Computed values

1T-niobium(IV) telluride, uniaxial strain ∥ [1-100]: -1.5%, transverse dimensions constant by LDA -> calculated E_g 0.0 eV [measured: unstrained NbTe2 (C2/m): band gap 0 eV (a metal, no gap)]
Ir2ZnAl (Pm-3m) by MACE-MPA-0 (machine-learned potential) -> formation energy -0.6 eV/atom
Tl3NdS3 (P21/m) by r2SCAN+rVV10 (remark: 4f moments left out) -> magnetic moment 0.0 Bohr magnetons per atom
tausonite (strontium titanium trioxide), Sr-site Ru (Ru_Sr), optimal growth conditions for forming the defect by r2SCAN with HSE06 band edges (remark: further charges may be stable; The perfect crystal gains by a distortion that a defect or a carrier set off in the larger supercell, so it is probably unstable at 0 K, and these numbers are for the undistorted form) -> formation energy (charge +3, Fermi level at VBM) -2.77 eV, formation energy (charge +1, Fermi level at VBM) 0.17 eV, formation energy (charge 0, Fermi level at VBM) 2.39 eV, formation energy (charge -1, Fermi level at VBM) 5.72 eV
BaAlNbO5 (C2/c), Al-on-Nb antisite defect (Al_Nb) by r2SCAN with HSE06 band edges -> trap level E_t − E_v (-1/-2) 1.99 eV, trap depth E_c − E_t (-1/-2) 2.49 eV
Be3CdZn3Te7 (R3m) by GGA-PBEsol (remark: without LO-TO splitting) -> highest Γ-point phonon frequency 485 cm-1
YBi3V4O16 (C222), hole transport by r2SCAN + spin-orbit coupling -> largest ratio of power factor to scattering time at 300 K 12 ×10¹⁰ W/(m K² s), largest ratio of power factor to scattering time at 600 K 20 ×10¹⁰ W/(m K² s), largest ratio of power factor to scattering time at 900 K 25 ×10¹⁰ W/(m K² s)
TiN(100)/Li3Sb(110) Schottky contact, lattice match 2 by r2SCAN+rVV10 with HSE06 band edges (remark: this method failed a lab check: a barrier's change between two metals on one substrate) -> Schottky barrier to the conduction band 0.645 eV, Schottky barrier to the valence band 0.384 eV
In3As5F12 (P63mc) by r2SCAN+rVV10 -> formation energy -2.0 eV/atom
CsTlGa2Cl8 (R-3) by r2SCAN+rVV10 -> m_e* (∥ ab) 0.57 m0, electron m* (∥ c) 0.73 m0
SrBiSbO6 (P-31c), at 600 kelvin by r²SCAN -> frequency below which phonons contribute 50% of κ_L in 100 nm grains 66 cm-1, frequency below which phonons contribute 90% of κ_L in 100 nm grains 189 cm-1
CaMg15Ge16AsN31 (P1) by r²SCAN -> energy above the convex hull of competing phases 40 meV/atom, atomization energy per atom 4.46 eV/atom
digallium trisulfide (C2/m) by r2SCAN+rVV10 -> volume per atom 22 Å³/atom [measured: Ga2S3 (Cc): volume 21.34 Å³/atom (294 K, diffraction)]
Ni5AgGa4 (P4/mmm) by r²SCAN -> bare Drude plasma energy 6.19 eV, minimum unscreened plasma energy over polarizations 5.91 eV, lowest plasmon energy ħω_pl 14.38 eV, plasmonic quality factor −ε_1/ε_2 at 633 nm 0.50, solar absorptivity of the opaque material 38 %, VLT (10 nm film) 39 %
Cu3O2(BO3) (P21/c) by r2SCAN+U -> largest atom-resolved magnetic moment 0.67 Bohr magnetons, magnetic polarization J 0.00 T, min(E_non-FM) − E_FM -9 meV per magnetic atom
Zn3MoO6 (R3), +1% biaxial strain in the (0001) plane by GGA-PBEsol -> volume per atom 11 Å³/atom